Computed values

With r²SCAN, we obtain for Ni8PtB2 (space group C2/m) a total spin mag. moment incl. SO coupling of 0.00 μB per formula unit.
With r2SCAN+rVV10, we obtain for ordered Cs2K0.5Na0.5Sb (space group P-6m2) an energy spacing of the two uppermost valence bands of 0.04 eV.
Calculations on SrMgAsBr (space group R-3m) with r2SCAN+rVV10 yield a density-of-states mass of conduction electrons of 1.3 m0, a 300 K effective density of conduction-band states NC of 3.6e+19 cm⁻³, an energy separation to the next conduction band of 0.51 eV, an effective hole mass of 1.4 m0, a valence band DOS mass of 3.0 m0 and an effective valence band density of states (300 K) of 1.3e+20 cm⁻³.
Calculations on C4 Co1 Cs1 O4 (space group I-4) with r²SCAN yield a C16 of 0.1 GPa.
Calculations on Cs2 Hf1 Mn1 Se4 (space group Fddd) with r2SCAN+rVV10 yield a convex hull distance ΔE_hull of 54 meV/atom, an E_coh per atom of 4.23 eV/atom, a density of 4.75 g/cm^3 and a ΔHf (incl. SOC) of -1.413 eV/atom.
Calculations on Co2 Ga1 Ni1 (space group P4/mmm) (on the lattice of Pt2NiGa) with WC yield a mean density of states in a window of roughly ±0.2 eV centred on EF of 1.663 states/eV per atom, a ⟨vF⟩ of 1.390 10⁵ m/s, a spin polarization near EF of -82.74 % and a largest atomic spin magnetic moment of 1.483 μB.
Calculations on Ir6 Ta7(10-11) (space group R-3m) (8.9 Å film) with r2SCAN+SOC yield a mean density of states in a window of roughly ±0.2 eV centred on EF of 0.911 states/eV per atom.
Calculations on F12 Ga1 Na6 (space group R-3) with r²SCAN yield an average partial charge on sodium by Bader partitioning of 0.91 e, an average partial charge on gallium by Bader partitioning of 2.19 e and an average partial charge on fluorine by Bader partitioning of -0.64 e.
With r²SCAN, we obtain for Ag2Ta2O7 (space group Fd-3m) a saturation magnetization of 0.16 T and a degree of spin polarisation at the Fermi energy of -54 %.
Calculations on Rb3Ti3P7S25 (space group P63) with r2SCAN+rVV10 yield a main component Vzz of the EFG tensor at Rb of -2.71 ×10²¹ V/m², a quadrupole asymmetry parameter for rubidium of 0.18, an absolute value of the nuclear quadrupole coupling constant of rubidium of 8.74 MHz, a Rb NQR frequency ν_NQR (highest line) of 4.39 MHz, a main component Vzz of the EFG tensor at Ti of -1.47 ×10²¹ V/m² and a quadrupole asymmetry parameter for titanium of 0.50.
Calculations on C20H28Cu3N4O16 (space group P-1) with r2SCAN+rVV10 yield a ΔEf of -0.56 eV/atom.
Calculations on I4/mmm Ba2ZrO4(001) on F-43m InSb(100) with r2SCAN+rVV10 yield an ideal work of separation (W_sep) of 0.644 J/m2, a minimum interfacial distance of 2.16 angstrom and a dipole potential step across the interface of -2.54 eV.
Calculations on SrCaTi2N4 (space group P4mm) with r²SCAN yield a convex hull distance ΔE_hull of 10 meV/atom, an E_coh per atom of 5.66 eV/atom and a density of 4.15 g/cm^3.
Calculations on Cr5 In1 Se8 (space group C2/m) with r²SCAN yield a density-of-states mass of conduction electrons of 1.4 m0, a 300 K effective density of conduction-band states NC of 4.3e+19 cm⁻³, an energy of the next same-spin conduction band above the lowest conduction band of 0.05 eV, an opposite-spin CB edge relative to the overall CB minimum of 0.56 eV, an effective hole mass of 1.4 m0 and a valence band DOS mass of 1.6 m0.
Calculations on Ga1 La1 O5 Ti1 (space group C2/c) with r²SCAN yield a convex hull distance ΔE_hull of 30 meV/atom, an E_coh per atom of 6.33 eV/atom and a density of 5.47 g/cm^3.
With r²SCAN, we obtain for Al1 Mn8 W3 (space group P3m1) a bulk modulus B of 122 GPa.
Calculations on Br3 Ir1 Te6 (space group R-3c) with vdW-DF yield a calculated max. energy gap near EF of 1.162 eV and a calculated E_LUMO − E_HOMO of 1.162 eV.
Calculations on Co1 Mn3 Sb5 (space group C222_1) with r2SCAN+rVV10 yield an average volume per atom of 20.8 Å3/atom.
With Boltzmann equation in PET-MAD, on a structure that the potential relaxed and DFT didn't, we obtain for Cd1 Ga2 S4 (space group I-4) (temperature: 300) a proportion of lattice thermal conductivity due to interband phonon tunnelling at 300 K (Boltzmann transport, machine-learned interatomic potential) of 1.00 %, a relative contribution of four-phonon processes to the scattering of heat-carrying modes at 300 K, from the Boltzmann transport equation with a machine-learned potential of 10.0 %, a κ-weighted median phonon MFP (MLIP, BTE, 300 K) of 129.7 nm, a 300 K lattice thermal conductivity (LTC) along a from the Peierls–Boltzmann equation using a machine-learned potential of 7.26 W/(m·K), a lattice thermal conductivity along the b axis at 300 K from the Boltzmann transport equation with a machine-learning potential of 7.26 W/(m·K) and a c-axis lattice thermal conductivity at 300 K from the Boltzmann transport equation with a machine-learned potential of 7.44 W/(m·K).
Calculations on Ag1 Ca2 Si3 (space group Fmmm) with r²SCAN yield a CIE 1976 lightness of 71, an a* value of -1, a yellowness (b*) of -4 and a CIELAB chroma of 4.
Calculations on spinel HgCr2S4 with optB86b-vdW yield a net spin moment of 0.86 Bohr magnetons per atom. In the lab, it shows a saturation moment per atom of 0.8571 μB (2 K, SQUID magnetometry).
With r²SCAN, we obtain for Ga8 La2 Ni1 (space group P4/mmm) an absolute value of the nuclear quadrupole coupling constant of nickel of 11.6 MHz and a Ni NQR frequency ν_NQR (highest line) of 5.82 MHz.
Calculations on ordered Zn0.75Cd0.25O (space group Pmmm) with GGA-PBEsol yield a calculated VBM–CBM gap of 0.00 eV. As measured, Zn0.75Cd0.25O (alloy, P63mc) has a band gap of 2.46 eV (film, near-band-edge luminescence).
Calculations on Na2 Se4 Ta1 V1 (space group P-6m2) with r²SCAN yield a main component Vzz of the EFG tensor at Na of -0.70 ×10²¹ V/m², a quadrupole asymmetry parameter for sodium of 0.03, an absolute value of the nuclear quadrupole coupling constant of sodium of 1.75 MHz, a Na NQR frequency ν_NQR (highest line) of 0.877 MHz, a main component Vzz of the EFG tensor at Ta of -9.95 ×10²¹ V/m² and a quadrupole asymmetry parameter for tantalum of 0.03.